trigonal LiNbO3: calculated and measured properties

### Formation energy
| source | value | notes |
|---|---|---|
| LAK | -2.852 eV/atom | calculated |
| r2SCAN+D3 | -2.819 eV/atom | calculated |
| PBE | -2.595 eV/atom | calculated |
| r2SCAN0 | -2.834 eV/atom | calculated |
| PBEsol | -2.652 eV/atom | calculated |
| MS-B86bl | -2.494 eV/atom | calculated |
| rVV10 | -2.778 eV/atom | calculated |
| SCAN | -2.826 eV/atom | calculated |
| PBE0 | -2.679 eV/atom | calculated |
| PBE+D3 | -2.611 eV/atom | calculated |
| r²SCAN | -2.797 eV/atom | calculated |
| HSE06 | -2.658 eV/atom | calculated |
| LDA | -2.917 eV/atom | calculated |
| MS2 | -2.636 eV/atom | calculated |
| experiment | -1365.2 kJ/mol, or -2.8299 eV/atom | formation enthalpy, hexagonal, 298 K |
| experiment | -1342 kJ/mol, or -2.782 eV/atom | formation enthalpy, rhombohedral, powder, 298 K, oxide melt solution calorimetry with thermochemical cycle |
| experiment | -1338 kJ/mol, or -2.774 eV/atom | formation enthalpy |

### C44
| source | value | notes |
|---|---|---|
| r²SCAN | 59.1 GPa | calculated |
| vdW-DF2 | 51.4 GPa | calculated |
| HSE06 | 55.6 GPa | calculated |
| RPBE | 31.1 GPa | calculated |
| PBE | 45.73 GPa | calculated |
| PET-MAD-S 1.6 (machine-learned potential) | 53.68 GPa | calculated |
| CHGNet 0.3.0 (machine-learned potential) | 43.03 GPa | calculated |
| PBEsol | 61.45 GPa | calculated |
| LDA | 73 GPa | calculated |
| PW91 | 31.33 GPa | calculated |
| r2SCAN+D3 | 64.2 GPa | calculated |
| BEEF-vdW | 41.5 GPa | calculated |
| PBE+D3 | 56.3 GPa | calculated |
| PBE0 | 56 GPa | calculated |
| experiment | 60 GPa | single crystal, constant field |
| experiment | 60.1 GPa | trigonal, single crystal, 293 K, ultrasonic |
| experiment | 59.5 GPa | single crystal, constant electric field |
| experiment | 59.84 GPa | 296 K, ultrasonic velocities |

### Poisson's ratio
| source | value | notes |
|---|---|---|
| r2SCAN+D4 | 0.257 | calculated |
| PET-OMAD-S (machine-learned potential) | 0.243 | calculated |
| LDA | 0.249 | calculated |
| PBE0 | 0.261 | calculated |
| MACE-MPA-0 (machine-learned potential) | 0.302 | calculated |
| r2SCAN0 | 0.252 | calculated |
| B3LYP | 0.263 | calculated |
| revPBE | 0.285 | calculated |
| HSE06 | 0.261 | calculated |
| PBE | 0.272 | calculated |
| MACE-MPA-0+D3(BJ) (machine-learned potential) | 0.285 | calculated |
| PBEsol | 0.258 | calculated |
| r²SCAN | 0.259 | calculated |
| PBE+D3 | 0.268 | calculated |
| experiment | 0.25 | - |
| experiment | 0.258 | trigonal, single crystal, 293 K, Hill average of single-crystal constants, adiabatic, resonance |
| experiment | 0.261 | trigonal, single crystal, 298 K, Hill average of single-crystal constants, adiabatic, ultrasonic pulse |

### C13
| source | value | notes |
|---|---|---|
| HSE06 | 66 GPa | calculated |
| PBE0 | 66.4 GPa | calculated |
| PBEsol | 71.52 GPa | calculated |
| vdW-DF | 55.56 GPa | calculated |
| optB88-vdW | 69.4 GPa | calculated |
| BLYP | 53.7 GPa | calculated |
| r2SCAN+D4 | 71.3 GPa | calculated |
| LDA | 80.3 GPa | calculated |
| PBE | 58.82 GPa | calculated |
| vdW-DF2 | 60.6 GPa | calculated |
| PET-OMat-S (machine-learned potential) | 64.76 GPa | calculated |
| r2SCAN0 | 72.5 GPa | calculated |
| rVV10 | 69.8 GPa | calculated |
| r²SCAN | 68.75 GPa | calculated |
| experiment | 75 GPa | single crystal, constant field |
| experiment | 75.2 GPa | single crystal |
| experiment | 74.9 GPa | single crystal, congruent composition |
| experiment | 68.11 GPa | 296 K, ultrasonic velocities |

### Direct gap
| source | value | notes |
|---|---|---|
| PBE | 3.56 eV | calculated |
| revTPSS | 3.56 eV | calculated |
| RS-DDH | 5.19 eV | calculated |
| GW (G₀W₀@HSE06) | 5.64 eV | calculated |
| r²SCAN | 4.07 eV | calculated |
| QSGW | 6.31 eV | calculated |
| GW (G₀W₀@PBEsol) | 5.25 eV | calculated |
| GW (G₀W₀@r2SCAN) | 5.44 eV | calculated |
| LDA | 3.48 eV | calculated |
| GW (G₀W₀@PBE) | 5.04 eV | calculated |
| PBE0 | 5.95 eV | calculated |
| PBEsol | 3.51 eV | calculated |
| r2SCAN+D4 | 4.09 eV | calculated |
| mBJ | 4.24 eV | calculated |
| experiment | 4.0 eV | smallest direct gap, single crystal, 298 K, direct transition |
| experiment | 3.8 eV | smallest direct gap, single crystal, optical absorption |
| experiment | 4.12 eV | smallest direct gap, optical absorption |

### Shear modulus
| source | value | notes |
|---|---|---|
| r2SCAN+D3 | 70.8 GPa | calculated |
| PBE0 | 65.9 GPa | calculated |
| vdW-DF3-opt2 | 67.6 GPa | calculated |
| SevenNet-0+D3(BJ) (machine-learned potential) | 50.45 GPa | calculated |
| HSE06 | 65.4 GPa | calculated |
| CHGNet 0.3.0 (machine-learned potential) | 43.13 GPa | calculated |
| LDA | 75.1 GPa | calculated |
| PBE+D3 | 63.4 GPa | calculated |
| RPBE | 41.9 GPa | calculated |
| r2SCAN+rVV10 | 70 GPa | calculated |
| BLYP | 52.3 GPa | calculated |
| PBEsol | 67.1 GPa | calculated |
| PBE | 55.19 GPa | calculated |
| r²SCAN | 67 GPa | calculated |
| experiment | 68 GPa | - |
| experiment | 66.86 GPa | trigonal, single crystal, 298 K, Hill average of single-crystal constants, adiabatic, ultrasonic pulse |

### Entropy at 300 K
| source | value | notes |
|---|---|---|
| PET-OMAD-S (machine-learned potential) | 88.85 J/(K mol LiNbO3) | calculated |
| PBEsol | 87.35 J/(K mol LiNbO3) | calculated |
| experiment | 85.4 J/(mol K) | standard entropy, hexagonal, 298 K |

### C12
| source | value | notes |
|---|---|---|
| PBE0 | 61 GPa | calculated |
| PBE+D3 | 66.1 GPa | calculated |
| revPBE+D3 | 66.6 GPa | calculated |
| LDA | 65.27 GPa | calculated |
| PBE | 58.05 GPa | calculated |
| MACE-MPA-0 (machine-learned potential) | 58.45 GPa | calculated |
| PET-OMAD-S (machine-learned potential) | 48.2 GPa | calculated |
| PET-OMat-S (machine-learned potential) | 59.09 GPa | calculated |
| r2SCANh | 63 GPa | calculated |
| optB88-vdW | 63.7 GPa | calculated |
| r²SCAN | 61.9 GPa | calculated |
| HSE06 | 61 GPa | calculated |
| SevenNet-0+D3(BJ) (machine-learned potential) | 65.94 GPa | calculated |
| optB86b-vdW | 62.7 GPa | calculated |
| experiment | 53 GPa | trigonal, single crystal, 298 K |
| experiment | 55 GPa | single crystal, 298 K |
| experiment | 54.63 GPa | 296 K, ultrasonic velocities |
| experiment | 54 GPa | trigonal, single crystal, 298 K, adiabatic |

### Lattice constant c
| source | value | notes |
|---|---|---|
| r2SCAN0 | 13.78 Å | calculated |
| AM05 | 13.87 Å | calculated |
| RPBE | 14.19 Å | calculated |
| SCAN | 13.87 Å | calculated |
| PBE | 14 Å | calculated |
| PBEsol | 13.81 Å | calculated |
| PBE0 | 13.84 Å | calculated |
| r²SCAN | 13.88 Å | calculated |
| HSE06+D3 | 13.72 Å | calculated |
| PBE+D3 | 13.89 Å | calculated |
| LDA | 13.69 Å | calculated |
| BLYP | 14.17 Å | calculated |
| HSE06 | 13.84 Å | calculated |
| optB88-vdW | 13.94 Å | calculated |
| experiment | 13.856 Å | trigonal, distorted ilmenite type, single crystal |

### C33
| source | value | notes |
|---|---|---|
| r2SCAN+rVV10 | 247 GPa | calculated |
| revPBE | 195 GPa | calculated |
| LDA | 251.5 GPa | calculated |
| PBEsol | 237.1 GPa | calculated |
| optB88-vdW | 231 GPa | calculated |
| PET-OMat-S (machine-learned potential) | 209.2 GPa | calculated |
| HSE06 | 243 GPa | calculated |
| HSEsol | 258 GPa | calculated |
| RPBE | 190 GPa | calculated |
| PBE | 214 GPa | calculated |
| HSE06+D3 | 260 GPa | calculated |
| vdW-DF2 | 210 GPa | calculated |
| vdW-DF3-opt2 | 234 GPa | calculated |
| PBE+D3 | 229 GPa | calculated |
| experiment | 242.4 GPa | single crystal |
| experiment | 251.7 GPa | trigonal, single crystal, 293 K, ultrasonic |